DFT results

Within HSE06+D3(BJ), orthorhombic CCl2F2 [#43] (at 6 GPa) is found to have a calculated smallest direct gap of 7.253 eV.
monoclinic HgSc2Se2Te2 [#5] ((001)-plane biaxial strain: -1.5%) was studied in HSE06 hybrid DFT, where its calculated smallest direct gap equals 1.996 eV.
monoclinic GaIn3S3Te [#6] was studied in HSE06 hybrid DFT, where its calculated smallest direct gap equals 2.015 eV.
A freestanding sheet of Sc2Se3 (bilayer, 0° twist, Se atop Se) was studied in mTASK, where its calculated smallest direct gap equals 3.020 eV.
cubic ordered Cd0.75Zn0.25Se [#215] (same cell size and shape as Cd3ZnS4) was studied in GW (G0W0@HSE06), where its calculated smallest direct gap equals 2.373 eV.
Within HSE06 hybrid DFT, orthorhombic Au2BaSe4Sn [#23] is found to have a calculated smallest direct gap of 1.709 eV and an orientationally averaged effective hole mass (harmonic average) of 0.547 m₀.
Within r2SCAN meta-GGA, LaTaN2O [Pmc21] is found to have a calculated smallest direct gap of 1.857 eV. Experimentally, LaTaN2O (alloy, Imma) has a band gap of 2.0 eV (optical measurement).
rhombohedral Hg2Mg5S4Se3 [#160] ((11-20)-plane biaxial strain: +1.5%) was studied in HSE06 hybrid DFT, where its calculated smallest direct gap equals 1.123 eV, its strain energy E_s equals 2.821 meV/atom and its average of the two in-plane principal stresses (tension taken as positive) equals 1.236 GPa.